Calculated properties

Compound & Space group & Case & Method & Result & lab value \\
\hline
trigonal Bi$_2$Te$_2$Se & P$\bar{3}$m1, no. 164 & - & rev-vdW-DF2 & formation energy -0.29 eV per atom & Bi2Te2Se (R-3m): formation enthalpy -102 kJ/mol (at 298 K, by electromotive force measurements) \\
Os & P63/mmc & -0.8% biaxial strain in the (0001) plane & PBEsol+SOC & density of states within about 0.2 eV of the Fermi level 0.601 states/eV per atom; mean Fermi velocity 7.699 10⁵ m/s & - \\